First-principles data

When BaS (Fm-3m) is measured, the smallest direct gap is 3.94 eV (NaCl type, single crystal, 2 K, direct gap at X point). At the AM05 level, rock salt barium sulfide shows a theoretical minimum direct band gap of 2.26 eV.
At the HSE06 level, Sr2ScAlO5 (space group Cmc21) shows a theoretical minimum direct band gap of 5.71 eV and a theoretical energy gap including spin-orbit interaction of 5.62 eV.
According to r2SCAN+rVV10, GdScBr6 (space group C2) has a theoretical minimum direct band gap of 3.36 eV.
At the G₀W₀@r2SCAN level, 1:2 ordered perovskite barium magnesium tantalate (r²SCAN-relaxed geometry) shows a theoretical minimum direct band gap of 5.69 eV.
According to vdW-DF3-opt2, HoCoO3 (space group Pnma) (remark: 4f levels left out) has a theoretical minimum direct band gap of 0.40 eV.
At the HSE06 level, Sr3CoO5 (space group I4/mcm) shows a theoretical minimum direct band gap of 2.08 eV.
At the HSE06 level, La2Al4O9 (space group Pbam) shows a theoretical minimum direct band gap of 5.35 eV.
At the r2SCAN+U level, Ca2CuNi2V3O12 (space group P21/c) shows a theoretical minimum direct band gap of 1.69 eV.
According to HSE06, TlCuCd2Sb2Se6 (space group I-42m) has a theoretical minimum direct band gap of 1.84 eV.
According to HSE06, YInSe3 (space group Pnma) has a theoretical minimum direct band gap of 1.36 eV, a theoretical energy gap including spin-orbit interaction of 1.21 eV, a mass per unit volume of 6.09 g/cm³ and an E_hull (compound itself excluded from the hull) of 121 meV per atom.
In experiments on Ca2Si5N8 (Cc), the optical gap is 4.44 eV (monoclinic). At the HSE06 level, Ca2Si5N8 (space group Cc) shows a theoretical minimum direct band gap of 4.88 eV and a theoretical energy gap including spin-orbit interaction of 4.67 eV.
Experimentally, LaSe2 (P21/c) has a band gap of 1.06 eV (film, optical transmission). According to GW (G₀W₀@r2SCAN), LaSe2 (space group P21/c) has a theoretical minimum direct band gap of 1.48 eV, a quasi-particle pole strength at the valence band top of 0.76, a quasiparticle weight at the conduction band minimum of 0.79, a theoretical energy gap including spin-orbit interaction of 0.83 eV and a theoretical Eg^dir (with SOC) of 1.46 eV.
At the HSE06 level, C8H4O4Zn (space group P21/c) shows a theoretical minimum direct band gap of 4.76 eV and a theoretical energy gap including spin-orbit interaction of 4.76 eV.
At the HSE06 level, RbCd2PuCl8 (space group P-1) shows a theoretical minimum direct band gap of 3.64 eV.
According to HSE06, Tl2TcOF5 (space group Fmm2) has a theoretical minimum direct band gap of 1.92 eV.
In experiments on GeS (Pnma), the smallest direct gap is 1.59 eV (single crystal, 295 K, photoreflectance). At the HSE06 level, GeS (space group Cmc21) shows a theoretical minimum direct band gap of 1.54 eV.
According to r2SCAN+U, copper molybdate-III has a theoretical minimum direct band gap of 2.03 eV.
At the HSE06 level, BaNiF4 (barium nickel fluoride) (space group Cmc21) shows a theoretical minimum direct band gap of 6.17 eV.
According to HSE06, CsKNa2Se2 (space group P4mm) has a theoretical minimum direct band gap of 2.99 eV, a theoretical energy gap including spin-orbit interaction of 2.76 eV and a theoretical Eg^dir (with SOC) of 2.86 eV.
According to HSE06, Y2GeO5 (yttrium oxyorthogermanate) (space group Pnma) has a theoretical minimum direct band gap of 5.79 eV and a theoretical energy gap including spin-orbit interaction of 5.41 eV.
At the HSE06 level, Cd2SeS (space group P3m1) shows a theoretical minimum direct band gap of 1.73 eV and a theoretical energy gap including spin-orbit interaction of 1.63 eV.
At the HSE06 level, SrSe3 (space group P-421m) shows a theoretical minimum direct band gap of 2.04 eV and a theoretical energy gap including spin-orbit interaction of 1.94 eV.
Measurements on BaBi2O6 (P-31m) find an optical gap of 2.6 eV (diffuse reflectance). According to HSE06, BaBi2O6 (space group P-31m) has a theoretical minimum direct band gap of 2.86 eV.
According to HSE06, Na2MoF8 (space group P1) has a theoretical minimum direct band gap of 4.43 eV and a theoretical energy gap including spin-orbit interaction of 4.43 eV.